At the r2SCAN meta-GGA level, AuCl in P42/ncm shows a cell volume per atom of 26.2 A^3/atom.

According to r2SCAN meta-GGA, hexagonal Zr$_{2}$IrGa$_{3}$ in P6$_{3}$/mmc has a cell volume per atom of 16.7 A^3/atom.

According to r2SCAN meta-GGA, monoclinic InTi$_{5}$S$_{8}$ in C2/m has a cell volume per atom of 18.8 A^3/atom.

According to r2SCAN+rVV10, tetragonal Sc$_{5}$SiTe$_{4}$ in I4/m has a cell volume per atom of 24.4 A^3/atom.

According to r2SCAN meta-GGA, tetragonal YPdAg$_{2}$ in I4/mmm has a cell volume per atom of 18.9 A^3/atom.

According to SevenNet-0 (machine-learned potential), tetragonal Zr$_{4}$Zn$_{3}$In in P4/mmm has a cell volume per atom of 19.6 A^3/atom.

According to r2SCAN+rVV10, Sr8P2N3 in C2/m has a cell volume per atom of 28.2 A^3/atom.

According to r2SCAN meta-GGA, SrPdSb in P-6m2 has a cell volume per atom of 27.3 A^3/atom.

At the r2SCAN meta-GGA level, monoclinic NaHP$_{2}$O$_{6}$ in C2/c shows a cell volume per atom of 13.5 A^3/atom.

According to DFT (PBEsol), tetragonal Ti$_{2}$CO in P4/mmm has a cell volume per atom of 9.6 A^3/atom.

At the rVV10 level, monoclinic KAsSe$_{2}$ in Cc shows a cell volume per atom of 30.9 A^3/atom. In experiments on KAsSe2 (P1), the volume is 30.79 Å³/atom (diffraction).

At the r2SCAN+rVV10 level, orthorhombic K$_{2}$AgNbS$_{4}$ in Fddd shows a cell volume per atom of 27.4 A^3/atom. In the lab, it shows a volume of 27.62 Å³/atom (diffraction).

At the HSE06 hybrid DFT level, Cs3RbOI2 in Immm shows a cell volume per atom of 46.3 A^3/atom.

According to MS2, SrGeO3 in Pm-3m has a cell volume per atom of 10.9 A^3/atom. Experiment gives SrGeO3 (C2/c) a volume of 15.91 Å³/atom (293 K, diffraction).

According to r2SCAN meta-GGA, FeSi-type RhSn has a cell volume per atom of 17.2 A^3/atom. In the lab, RhSn (P213) shows a volume of 16.92 Å³/atom (diffraction).

According to HSE06 hybrid DFT, orthorhombic ScNi$_{4}$Al in Cmmm has a cell volume per atom of 13.0 A^3/atom.